Simulation summary

Within HSE06, InCd2CuSe4 (space group No. 82) is found to have a computed band gap of 1.02 eV. Measurements on InCd2CuSe4 (alloy, F-43m) find a band gap of 1.05 eV. Within HSEsol, ScCu2LuS4 (space group No. 10) is found to have an energy of formation of -1.56 eV per atom. TiSiC2 (space group R3m) (+1.5% biaxial strain in the (0001) plane) was studied in PBEsol, where its lattice constant a equals 3.217 Å, its lattice constant c equals 15.86 Å, its density equals 3.506 g/cm³, its mean distance to the nearest neighbour equals 1.937 Å, its shortest distance from C to its first shell of neighbours equals 1.900 Å and its longest distance from C to its first shell of neighbours equals 2.063 Å. Zn3LuPAs2 (space group No. 187) (uniaxial [0001] strain of -0.5%) was studied in rev-vdW-DF2, where its mean electron mass equals 0.07 electron masses.